DFT results

1. Ba2Mn2As2O in C2/m: DFT (r2SCAN) T_CW -1640 K
2. copper nitride in P6_322, hexagonal: SG4 volume per atom 10.7 Å3/atom [measured: Cu3N (Pm-3m): volume 13.87 Å³/atom (diffraction)]
3. orthorhombic MnCoSi in Pnma, j: 0.88, double counting: fixed, bands: r2scan, kelvin: 600: r2SCAN+DMFT at 600 K with J = 0.88 eV and a fixed double counting, paramagnetic DMFT bandgap E_g in the PM phase 0.0 eV, largest long-lived local moment along one axis in paramagnetic DMFT 2.96 μB, largest unscreened (instantaneous) local moment along one axis within DMFT 3.26 μB
4. Al5RhCa in P4/mmm, tetragonal: SOGGA11 near-Fermi-level density of states (DOS, window half-width ≈ 0.4 eV) 0.362 states/eV per atom
5. CaTiIr2Ge in I-4m2: DFT (r2SCAN) density of states at the Fermi energy 0.65 per eV per atom
6. SrP in P-6m2: DFT-PBEsol lowest ω_opt(Γ) (< 0 if imaginary) 119.8 1/cm, Tr(κ_L)/3 at 300 K 4.412 W/m·K, phonon thermal conductivity perpendicular to the c-axis at 300 K 4.654 W/m·K, c-axis κ_lat at 300 K 3.927 W/m·K, directionally averaged lattice thermal conductivity at 300 K without isotope scattering 4.430 W/m·K
7. BeNaAsO4 in I-4, tetragonal: AFQMC on cohesion (with the RPA's size correction) E_coh (AFQMC) 4.82 eV atom⁻¹, relative correlation contribution to the cohesive energy 38 %
8. inverse perovskite Ba3GeO in Pnma, orthorhombic: r2SCAN+rVV10 energy above the convex hull 0.0 meV atom⁻¹, cohesion energy 4.28 eV atom⁻¹, mass per unit volume 5.45 g cm⁻³
9. AgGaI4O12 in P-1, triclinic: r2SCAN + SOC r2SCAN band gap with spin-orbit coupling 3.03 eV
10. AuCu4 in C2/m, monoclinic: DFT (r2SCAN) C_abs/V of a small sphere in water (400–700 nm) 28 μm²/μm³, C_abs/V of a small sphere in water (700–1350 nm) 1.6 μm²/μm³
11. LaB2C2 in P4/mbm, (001) surface, ending in half a plane of La over B2C2: DFT (r2SCAN) perpendicular relaxation of the outermost lanthanum atoms away from the slab's central plane -0.30 Å
12. C16H14N2O4S in P21: r2SCAN+rVV10 avg. Bader vol. (C) 10.2 Å^3, avg. Bader vol. (H) 5.9 Å^3, avg. Bader vol. (O) 16.6 Å^3, avg. Bader vol. (N) 18.5 Å^3, avg. Bader vol. (S) 5.6 Å^3
13. ordered Cd0.8Zn0.2Te in I-4m2, tetragonal: hybrid DFT (HSE06) computed E_g 1.60 eV [measured: Cd0.8Zn0.2Te (alloy, F-43m): band gap 1.57 eV (300 K, optical transmission cut-on)]
14. MgCu3Au4 in Pmma: DFT (r2SCAN) Fermi-level DOS including spin-orbit effects 0.30 per eV per atom
15. SnSmTlBr6 in P312, trigonal: r2SCAN+rVV10 in-plane (ab) electron effective mass 2.5 mₑ, effective electron mass in the c direction 1.9 mₑ
16. Mg5AsP7 in Cm: DSH computed E_g 0.96 eV
17. PdCo2RbBr8 in P-1, triclinic: r2SCAN+U+rVV10 energy above the convex hull 92 meV atom⁻¹, mass per unit volume 4.58 g cm⁻³
18. Ca2MgPt2 in Immm: DFT (r2SCAN) per cent change in a-axis length for a unit-cell volume change of 1 per cent 0.25, percentage b-axis strain at 1% volumetric strain 0.25, per cent change in c-axis length for a unit-cell volume change of 1 per cent 0.50
19. copper metasilicate in Pmma, orthorhombic, single Cu ↔ Si site swap, charge: 0: r2SCAN+rVV10 swap energy ΔE_swap for two nearby atoms 3.24 eV
20. La2Co2SnSi in P4mm: DFT (r2SCAN) Fermi-level DOS including spin-orbit effects 0.55 per eV per atom
21. La8YIn2 in Immm: DFT (r2SCAN) (remark: metallic, and in good metals electrons carry most of the heat) Pugh's ratio B/G 3.02, longitudinal acoustic velocity 2.76 km s⁻¹, S-wave velocity V_S 1.32 km s⁻¹, average speed of sound 1.49 km s⁻¹, Θ_D 135 K, κ_L,min 0.28 W/m·K
22. SnZnSr in P6_3/mmc, hexagonal: DFT (r2SCAN) ε_2 at 3 eV excluding the intraband (Drude) term 12, ε_2 at 5 eV excluding the intraband (Drude) term 6.3
23. AgYTe2 in P-42_1m, tetragonal, V_Te, in the growth that favours it most: r2SCAN+rVV10 with HSE06 band edges defect formation energy E^f for a mid-gap Fermi level 2.90 eV
24. IrRhTe4 in P2/m, monoclinic: r2SCAN+rVV10 layer-to-layer distance in the crystal 5.42 Å, minimum interlayer atom–atom distance 3.49 Å
25. MoSi2-type ZnTi2: SOGGA volume per atom 15.6 Å3/atom
26. ScSbO4 in Cmmm: DFT (r2SCAN) E_form -2.61 eV atom⁻¹
27. Ti3GeC(010) surface in Cmcm, orthorhombic, outermost layer 2 Ge, subsurface 2 Ti: DFT (r2SCAN) WF 5.12 eV
28. RbGdTe2 in R-3m: hybrid DFT (HSE06) computed smallest direct gap 2.10 eV, computed E_gap with SO coupling 1.71 eV
29. Li3CoCr3O8 in R-3m: hybrid DFT (HSE06) computed E_g 2.30 eV
30. AlInCu2S2Se2 in P1, triclinic: MACE-MPA-0 (machine-learned potential) lowest ω_opt(Γ) (< 0 if imaginary) 64.06 1/cm
31. PbSn2Te3 in P6_322, hexagonal: DFT (LDA) (remark: doubtful: it includes the strain energy of another functional's geometry) enthalpy of mixing ΔH_mix from the P63/mmc end members PbTe and SnTe 4.078 meV atom⁻¹
32. AgLaSrGe in F-43m, cubic: DFT (r2SCAN) second-order elastic constant C11 87.7 GPa, second-order elastic constant C12 31.8 GPa, second-order elastic constant C44 25.1 GPa